First-principles data

crystal	space group	case	lab value	theory	remark	result
hexagonal diamond Si	No. 194	-1% strain applied along the [0001] axis	unstrained Si (Fd-3m): thermal conductivity = 156 W/(m K) (300 K, handbook value); unstrained Si (cubic, Fd-3m): thermal conductivity = 149 W/(m K) (single crystal); unstrained Si (diamond, Fd-3m): thermal conductivity = 1.5 W/(cm K)	r²SCAN	-	lowest optical phonon frequency at Γ (imaginary shown as negative) 105.5 cm-1; mean κ_lat (T = 300 K) 129.0 W/m·K; 300 K lattice thermal conductivity (LTC) transverse to the c axis 133.6 W/m·K; lattice contribution to the c-axis thermal conductivity at 300 K 119.8 W/m·K; direction-averaged lattice contribution to the thermal conductivity at 300 K with every element isotopically pure 136.7 W/m·K
tantalum sulfide (TaS)	No. 109	-	-	HSE03	-	lowest optical phonon frequency at Γ (imaginary shown as negative) 115.2 cm-1
L12 Rh3Ti	-	-	-	HSE06	-	lowest optical phonon frequency at Γ (imaginary shown as negative) 169.8 cm-1
barium silicide (BaSi2)	No. 212	biaxial ε∥ = -1.2%, (001) plane	-	PBEsol	-	lowest optical phonon frequency at Γ (imaginary shown as negative) 55.77 cm-1
YCuTe2	P2/m	-	-	PBEsol	-	lowest optical phonon frequency at Γ (imaginary shown as negative) 54.69 cm-1
Ag2HgSiTe4	No. 121	-	-	PBEsol	-	lowest optical phonon frequency at Γ (imaginary shown as negative) 22.71 cm-1; mean κ_lat (T = 300 K) 1.075 W/m·K; 300 K lattice thermal conductivity (LTC) transverse to the c axis 1.121 W/m·K; lattice contribution to the c-axis thermal conductivity at 300 K 0.983 W/m·K; direction-averaged lattice contribution to the thermal conductivity at 300 K with every element isotopically pure 1.084 W/m·K
pyrite-type SiO2	-	P = 6 GPa	-	PBE0	-	lowest optical phonon frequency at Γ (imaginary shown as negative) 348.6 cm-1
Al3Ga2P2Sb3	No. 160	P = 1.5 GPa	-	PET-OMAD-S+D3(BJ) (machine-learned potential)	-	lowest optical phonon frequency at Γ (imaginary shown as negative) 32.44 cm-1
SnHf2N MAX phase	No. 194	-	-	PBEsol	-	lowest optical phonon frequency at Γ (imaginary shown as negative) 53.34 cm-1; phonon-limited basal-plane resistivity at 300 K 11.76 μΩ-cm; ρc (phonon-limited, 300 K) 37.02 μΩ-cm; EPC constant λ 0.427; mean free path of electrons at 300 K 8.283 nm
AgSbO2	No. 15	-	-	vdW-DF2	-	lowest optical phonon frequency at Γ (imaginary shown as negative) 54.14 cm-1
scandium molybdenum boride (ScMo2B4)	No. 71	-	-	PBEsol	-	lowest optical phonon frequency at Γ (imaginary shown as negative) 193.4 cm-1; EPC constant λ 0.396; mean free path of electrons at 300 K 9.519 nm
Sn2Ge3S2Te3	No. 8	-1% strain applied along the [100] axis	-	PBEsol	-	lowest optical phonon frequency at Γ (imaginary shown as negative) 26.82 cm-1
Mn-Pt compound Mn3Pt2	No. 123	+2% [100] uniaxial strain, lateral dimensions fixed	-	PET-OMat-S (machine-learned potential)	not the ground state	lowest optical phonon frequency at Γ (imaginary shown as negative) 42.05 cm-1
manganese nitride (Mn6N)	No. 162	biaxial ε∥ = +1.6%, (0001) plane	-	PBEsol	-	lowest optical phonon frequency at Γ (imaginary shown as negative) 184.1 cm-1
barium silver bromide (BaAg2Br8)	No. 97	+2% strain applied along the [110] axis	-	r²SCAN	doubtful: it relaxed to a cell whose proportions differ from the given one's by over 8%	lowest optical phonon frequency at Γ (imaginary shown as negative) 31.89 cm-1
Rh-Cu-Al compound Rh2CuAl9	No. 164	-	-	PBEsol	-	lowest optical phonon frequency at Γ (imaginary shown as negative) 81.84 cm-1
SnMg2SiAs4	No. 82	-	-	PBEsol	-	lowest optical phonon frequency at Γ (imaginary shown as negative) 62.90 cm-1
potassium thallium barium bromide (KTlBa2Br6)	No. 146	-	-	PET-OMAD-S (machine-learned potential)	-	lowest optical phonon frequency at Γ (imaginary shown as negative) 28.81 cm-1
Mn-Co-Pd compound MnCo2Pd	No. 99	-	-	r²SCAN	doubtful: it relaxed to a cell whose proportions differ from the given one's by over 8%	lowest optical phonon frequency at Γ (imaginary shown as negative) 136.6 cm-1
Mn-Co-Al compound Mn2CoAl	No. 216	-	-	CHGNet 0.3.0 (machine-learned potential)	-	lowest optical phonon frequency at Γ (imaginary shown as negative) 154.9 cm-1
francium copper chloride (Fr2CuCl5)	No. 123	-	-	PBEsol	-	lowest optical phonon frequency at Γ (imaginary shown as negative) 39.67 cm-1
SrZrO2Se	P4mm	-	-	PBEsol	-	lowest optical phonon frequency at Γ (imaginary shown as negative) 111.4 cm-1; average high-frequency dielectric constant 5.281; mean κ_lat (T = 300 K) 10.83 W/m·K; 300 K lattice thermal conductivity (LTC) transverse to the c axis 12.81 W/m·K; lattice contribution to the c-axis thermal conductivity at 300 K 6.862 W/m·K; direction-averaged lattice contribution to the thermal conductivity at 300 K with every element isotopically pure 11.02 W/m·K
scandium germanide (ScGe)	No. 63	biaxial ε∥ = -0.8%, (001) plane	-	r²SCAN	-	lowest optical phonon frequency at Γ (imaginary shown as negative) 118.2 cm-1
Sc-Zn compound ScZn2	No. 191	(0001) biaxial strain, ε∥ = -3%, ε⊥ = 0	-	r²SCAN	-	lowest optical phonon frequency at Γ (imaginary shown as negative) 121.6 cm-1